hybrid DFT (HSE06) predicts that TaNbZn [P4/nmm] has a volume of 17.2 A^3/atom.
DFT (r2SCAN) predicts that tetragonal HfPd2Zn [I4/mmm, tetragonal] has a volume of 15.8 A^3/atom.
DFT (r2SCAN) gives benitoite-type BaSnSi3O9 a volume of 13.9 A^3/atom. Experiment gives it a volume of 13.77 Å³/atom (diffraction).
DFT (r2SCAN) gives Cu3Te2 [P4mm] a volume of 19.6 A^3/atom.
vdW-DF3-opt2 predicts that rhombohedral Sr2PtPd3 [R-3m, rhombohedral] (+1.6% biaxial strain in the (10-10) plane) has a volume of 20.3 A^3/atom.
DFT (r2SCAN) predicts that a randomly mixed alloy of (SrxCa1−x)2SiO4 (x = 0.375) [P2_1/c, monoclinic] has a volume of 13.0 A^3/atom.
r²SCAN+rVV10 gives rhombohedral C3H18N3Na3O9S3 [R-3, rhombohedral] a volume of 10.6 A^3/atom.
r²SCAN+rVV10 gives monoclinic KGe5Br11 [C2/m, monoclinic] a volume of 31.9 A^3/atom.
optB88-vdW predicts that D022 HfAl3 has a volume of 17.4 A^3/atom.
DFT (r2SCAN) gives hexagonal Mg2Cu3Al [P6_3/mmc, hexagonal] a volume of 14.6 A^3/atom.
DFT (PBEsol) predicts that Lu4GeAsSe2 [P2/m] has a volume of 22.2 A^3/atom.
DFT (PBEsol) gives rhombohedral TaNbMo3 [R3m, rhombohedral] a volume of 16.1 A^3/atom.
DFT (r2SCAN) gives Y5Tl4In [P4/mmm] a volume of 26.9 A^3/atom.
DFT (PBEsol) gives cubic Be4TeO3 [P-43m, cubic] a volume of 10.3 A^3/atom.
r²SCAN+rVV10 predicts that monoclinic NbTeSeI2 [C2/m, monoclinic] has a volume of 31.7 A^3/atom.
DFT (r2SCAN) gives tetragonal AgAlGeO4 [I-4, tetragonal] a volume of 14.3 A^3/atom.
DFT (r2SCAN) predicts that orthorhombic Ru3Ir5 [Pmm2, orthorhombic] has a volume of 14.0 A^3/atom.
DFT (r2SCAN) predicts that triclinic AmZr7O16 [P1, triclinic] has a volume of 12.1 A^3/atom.
DFT (r2SCAN) predicts that tetragonal ordered Nb2Ga0.5Al0.5 [P4/mcc, tetragonal] has a volume of 17.2 A^3/atom.
optPBE-vdW predicts that hexagonal AuInO2 [P6_3/mmc, hexagonal] has a volume of 15.4 A^3/atom.
DFT (r2SCAN) predicts that orthorhombic Zr3ZnS [Cmcm, orthorhombic] has a volume of 19.7 A^3/atom.
DFT (r2SCAN) predicts that monoclinic Mn2RhSe4 [C2/m, monoclinic] has a volume of 19.4 A^3/atom.
hybrid DFT (HSE06) predicts that orthorhombic Ag2In [Cmcm, orthorhombic] (+1.5% biaxial strain in the (001) plane) has a volume of 19.6 A^3/atom.
PET-OMAD-S (machine-learned potential) predicts that wurtzite GaP (+1% biaxial strain in the (11-20) plane) has a volume of 20.4 A^3/atom. Experimentally, unstrained GaP (F-43m) has a volume of 20.24 Å³/atom (diffraction).